Crystal, Symmetry, Case, Method, Result, observed
NaYbP2S6, P-1, "(0 0 1) surface plane, terminated by PS over S", r2SCAN+rVV10, vacuum work function 6.01 eV, -
NiRh4Zn, C2/m, -, r2SCAN, unscreened plasma frequency 4.33 eV; rms band velocity at the Fermi level 2.71 ×10⁵ m/s; ρ_0 × λ 8.40 ×10⁻¹⁶ Ω m²; smallest intraband plasma frequency 3.50 eV; ħω_p (max) 5.25 eV; resistivity–mean free path product along the best axis 6.18 ×10⁻¹⁶ Ω m², -
AgSc5S8, F-43m, 300 K, r2SCAN, cubic force at classical thermal amplitudes (% of harmonic) 20; % of heat-carrying phonon scattering from 4ph processes 9; percentage of lattice thermal conductivity from wave-like tunnelling 7, -
Zr5Al, Cmmm, -, r2SCAN, elastic constant C11 131 GPa; elastic constant C12 81.1 GPa; elastic constant C13 80.5 GPa; elastic constant C22 132 GPa; elastic constant C23 82.2 GPa; elastic constant C33 128 GPa, -
SrIrZn2, R3m, -, PBEsol, atomic volume 21.6 Å³/atom, -
Na2SrPuS4, P2/m, -, r2SCAN, conduction-band effective mass 3.60 mₑ, -
CsRb3Ag2As2, Pm, -, r2SCAN+rVV10, "ratio of bulk modulus to shear modulus 2.36; longitudinal wave speed c_L 2.68 km s⁻¹; transverse speed of sound 1.40 km s⁻¹; Debye-averaged speed of sound 1.56 km s⁻¹; Debye temperature (Θ_D) 145 K; κ_L,min 0.30 W/mK", -
Nb2SiTe4, P-1, -, r2SCAN+rVV10, computed bandgap energy 0.18 eV, "Nb2SiTe4 (monoclinic layered, P21/c): band gap = 0.3 eV (single crystal, 77 K, ARPES)"
MnRhPtGa, I-4m2, -, r2SCAN, mean Bader atomic volume of manganese 9.9 Å3; mean Bader atomic volume of rhodium 16.4 Å3; mean Bader atomic volume of platinum 19.0 Å3; mean Bader atomic volume of gallium 11.2 Å3, -
K5CuO2(CO3), Aem2, -, HSE06, computed bandgap energy 2.63 eV, -
CrSeBr, Pmmn, -, r2SCAN+rVV10, EFG V_zz (Br) -21.3 ×10²¹ V/m²; η_Q(Br) 0.16; magnitude of the Br quadrupole coupling constant 159 MHz; highest Br NQR frequency 79.8 MHz, -
Cs2LiY(BH4)6, Fm-3, -, r2SCAN, pressure coefficient of the band gap dE_g/dP -46.0 meV/GPa; computed volumetric deformation potential of the energy gap 0.91 eV; computed rate of change of the minimum vertical gap with the natural logarithm of volume 0.91 eV; bulk modulus 19.8 GPa, -
antifluorite Mg2Pb, -, -, MS2, formation enthalpy -0.08 eV per atom, formation enthalpy = -53 kJ/mol
SiC, F-43m, "vacancy-mediated arsenic diffusion on the silicon sublattice, 3C, neutral charge state, unpaired electrons: 1", HSE06, migration energy (E_m) for three-dimensional transport 4.90 eV; highest transition state energy for dopant hopping 4.90 eV, -
Tl3BS3, P2_1/m, -, r2SCAN, pressure coefficient of the band gap dE_g/dP -200 meV/GPa; computed volumetric deformation potential of the energy gap 3.30 eV; computed rate of change of the minimum vertical gap with the natural logarithm of volume 2.80 eV; bulk modulus 16.5 GPa, -
Al2S3, Cc, -, r2SCAN, "bandgap (r2SCAN, SOC not included) 3.05 eV", Al2S3 (P61): band gap = 4.1 eV